WC run on Cd2Si2SbPAs2 (space group C2) finished: computed smallest direct gap = 0.495 eV
HSE06+D3(BJ) run on SNF (space group P-42_1c), at p = 2 GPa finished: computed smallest direct gap = 5.041 eV
LDA run on ScPoBr (space group Pmmn), ultrathin sheet, thickness of 2 layers (remark: doubtful: the gap is so narrow that the bands may be crossed or inverted) finished: computed smallest direct gap = 0.280 eV
B3PW91 run on beta-InSe, applied [1-100]–[11-20] shear of +1.2% finished: computed smallest direct gap = 1.578 eV; vs expt.: unstrained InSe (P63/mmc): band gap = 1.28 eV
LDA run on Ga2O3 (space group R-3), at p = 6 GPa finished: computed smallest direct gap = 3.268 eV; vs expt.: Ga2O3 (β, C2/m) at ambient pressure: smallest direct gap = 4.9 eV (ARPES)
r2SCANh run on BaO (space group F-43m) finished: computed smallest direct gap = 4.609 eV; vs expt.: BaO (NaCl type, Fm-3m): smallest direct gap = 3.98 eV (single crystal, 2 K, direct gap at X point)
PBEsol run on Tl4CdHgSi2S8 (space group P-42m) finished: computed smallest direct gap = 0.949 eV
rSCAN run on CuGaSi2O6 (space group R3), +2% biaxial (0001) strain at constant perpendicular cell length finished: computed smallest direct gap = 0.606 eV
r2SCAN+rVV10 run on TiGeO4 (space group P-421m) finished: computed smallest direct gap = 1.960 eV
DSH run on ordered In0.5Al0.5N (space group P3m1), ε = +1.5% along [0001], all other strain components zero finished: computed smallest direct gap = 1.712 eV; vs expt.: In0.5Al0.5N (alloy, wurtzite, P63mc): optical gap = 2.56 eV (film, sputtered on sapphire, degenerate n-type 10^20-10^21 cm-3, Burstein-Moss shifted)
HSE06 run on Sc3YO6 (space group P3m1) finished: computed smallest direct gap = 5.671 eV
PBEsol run on GaAl2As3 (space group I-4m2) finished: computed smallest direct gap = 1.217 eV